DFT results

Crystal & Space group & Case & Method & Remark & Result & experiment \\
\hline
CdZnO2 & P-4m2 & - & DFT-PBEsol & doubtful & mean linear thermal expansion coefficient at 300 K 2.265 10⁻⁶/K & - \\
c-Si & - & - & DFT-PBE & doubtful & mean linear thermal expansion coefficient at 300 K 3.035 10⁻⁶/K & linear thermal expansion coefficient 2.6 10⁻⁶/K (diamond cubic, 300 K) \\
CdHgSe2 & P-4m2, tetragonal & - & DFT-PBEsol & doubtful & mean linear thermal expansion coefficient at 300 K 2.874 10⁻⁶/K & - \\
CdHgS2 & P-4m2, tetragonal & - & DFT-PBEsol & doubtful & mean linear thermal expansion coefficient at 300 K 3.143 10⁻⁶/K & - \\
CdSO4 & I-4, tetragonal & - & DFT-PBEsol & doubtful & mean linear thermal expansion coefficient at 300 K -8.815 10⁻⁶/K; mean Grüneisen parameter at 300 K -0.204 & - \\
AgInTe2 & I-42d & - & DFT-PBEsol & doubtful: differences from other cells or methods may come from unequal k-meshes, smearings or other settings & mean linear thermal expansion coefficient at 300 K 5.145 10⁻⁶/K; mean Grüneisen parameter at 300 K 0.562 & linear thermal expansion coefficient 5.5 10⁻⁶/K \\
D019 Ti3Ga & P63/mmc, hexagonal & - & DFT-PBEsol & doubtful: the k-mesh, or the interpolation on it, may be too coarse & mean linear thermal expansion coefficient at 300 K 8.832 10⁻⁶/K; thermal expansion coefficient across the c axis at 300 K 9.091 10⁻⁶/K; thermal expansion coefficient along the c axis at 300 K 8.314 10⁻⁶/K; mean Grüneisen parameter at 300 K 1.385 & - \\
fcc La & Fm-3m, cubic & - & DFT-PBEsol & doubtful & mean linear thermal expansion coefficient at 300 K 1.478 10⁻⁶/K & La (P63/mmc): linear thermal expansion coefficient 5.1 10⁻⁶/K (273 to 373 K) \\
CuInTe2 & I-42d, tetragonal & - & DFT-PBEsol & doubtful: differences from other cells or methods may come from unequal k-meshes, smearings or other settings & mean linear thermal expansion coefficient at 300 K 7.691 10⁻⁶/K; mean Grüneisen parameter at 300 K 0.866 & linear thermal expansion coefficient 8.6 10⁻⁶/K (300 K, quoted from Petrov and Shtrum) \\
fcc Ca & Fm-3m & - & DFT-PBEsol & doubtful & mean linear thermal expansion coefficient at 300 K 20.01 10⁻⁶/K; mean Grüneisen parameter at 300 K 1.051 & linear thermal expansion coefficient 22.8 10⁻⁶/K (FCC, 298 K), Grüneisen parameter 1.14 (fcc) \\
rock-salt PbSe & Fm-3m, cubic & - & DFT-PBEsol & doubtful & mean linear thermal expansion coefficient at 300 K 19.52 10⁻⁶/K & linear thermal expansion coefficient 20 10⁻⁶/K (293 K) \\
B1 BaSe & - & external pressure of 3 GPa & DFT-PBEsol & doubtful & mean linear thermal expansion coefficient at 300 K 9.619 10⁻⁶/K & - \\
alpha-Sr & - & - & DFT-PBE & doubtful: differences from other cells or methods may come from unequal k-meshes, smearings or other settings & mean linear thermal expansion coefficient at 300 K 24.72 10⁻⁶/K; mean Grüneisen parameter at 300 K 1.148 & linear thermal expansion coefficient 22.5 10⁻⁶/K (298 K), Grüneisen parameter 1.1 (fcc, 293 K) \\
wurtzite MgS & P63mc & - & DFT-PBEsol & doubtful & mean linear thermal expansion coefficient at 300 K 4.225 10⁻⁶/K & MgS (cubic, Fm-3m): linear thermal expansion coefficient 14.6 10⁻⁶/K \\
AlSb & F-43m & at 6 GPa & DFT (LDA) & doubtful & mean linear thermal expansion coefficient at 300 K -0.118 10⁻⁶/K; mean Grüneisen parameter at 300 K -0.020 & AlSb (F-43m) at ambient pressure: Grüneisen parameter 0.6 (high-temperature value, thermal expansion); AlSb (sphalerite, F-43m) at ambient pressure: linear thermal expansion coefficient 4.2 10⁻⁶/K (300 K) \\